First-principles data

compound  space group  case  method  remark  result  experiment
Rb2GeF4Br2  #139  +2.25% biaxial strain in the (100) plane  HSE06+BSE  -  binding energy of the first direct exciton 2.190 eV; lowest bright exciton energy 4.018 eV; n at 589 nm including e–h interaction 1.675  -
C6H4CsNO3  #14  -  r2SCAN+rVV10  -  E_form -0.6 eV per atom  -
Zn4Te3Se  #215  Li replacing Zn (LiZn), in the growth that favours it most  r2SCAN+rVV10 with HSE06 band edges  -  defect formation energy at mid-gap 0.01 eV  -
MgMoO4  Cmcm  -  DD-r2SCANH  -  calculated min. direct gap 6.985 eV  MgMoO4 (C2/m): optical gap 4.97 eV (the energy at which the edge's Urbach tails converge, from 100 to 500 K, by optical absorption, on a single crystal)
amorphous Ge28In18Se54  -  -  r2SCAN+rVV10  a learned potential made the glass  vibrational specific heat (harmonic, T = 500 K) 0.294 J/g·K; vibrational specific heat (harmonic, T = 600 K) 0.295 J/g·K  -
Mg2Cu2SnGe  P-4m2  -  r2SCAN+rVV10  -  calculated bandgap energy 0.0 eV  -
monoclinic HfO2  -  Y–Ti complex (YHf–TiHf)  HSE06 hybrid DFT  the host may rearrange around Ti_Hf–Y_Hf(+1)  charge-state transition level (+/0) referenced to the VBM 0.25 eV; charge-state transition level (+/0) under the CBM 5.43 eV  -
Na2InScSe4  I-4  -  HSE06 hybrid DFT  doubtful: it relaxed to a cell whose proportions differ from the given one's by over 8%  atomic volume 31 Å^3/atom  -